Calculated properties

| crystal | space group | case | method | result | measured |
|---|---|---|---|---|---|
| C₉H₁₀N₂O₅ | P1̄, triclinic | - | r2SCAN+rVV10 | bulk modulus 16 GPa | - |
| Nb₄ZnB | P4/mcc, tetragonal | - | DFT (r2SCAN) | states at the Fermi level 0.71 per eV per atom | - |
| CaY₂Bi₂ | P4/mbm, tetragonal | - | r2SCAN+rVV10 | interband ε2 (0.5 eV) 23; interband ε2 (0.75 eV) 20; interband ε2 (1 eV) 17; interband ε2 (1.25 eV) 19; interband ε2 (1.5 eV) 14; interband ε2 (2 eV) 12 | - |
| wurtz-stannite MgCu₂SiS₄ | - | -3.6% biaxial strain in the (010) plane | SCAN+rVV10 | calculated smallest direct gap 2.382 eV | unstrained MgCu2SiS4 (Pmn21): band gap = 3.2 eV (powder, UV/Vis/NIR diffuse reflectance) |
| CaNi6In6 | Immm | - | DFT (r2SCAN) | volume 16.4 Å³/atom | - |
| TiTaVRh | P4mm, tetragonal | - | DFT (r2SCAN) | elastic constant (C11) 281 GPa; elastic constant (C12) 147 GPa; elastic constant (C44) 74.2 GPa; elastic constant (C66) 77.9 GPa | - |
| SrCaAgF₅ | Cmcm, orthorhombic | - | DFT (r2SCAN) | volume 14.6 Å³/atom | - |
| Sc₂Hf₃NbN₆ | C2/m, monoclinic | - | DFT (r2SCAN) | daylight through a 10 nm film 54 %; width of hyperbolic range 0.16 eV; mean interband ε2 from 800 to 2500 nm 49 | - |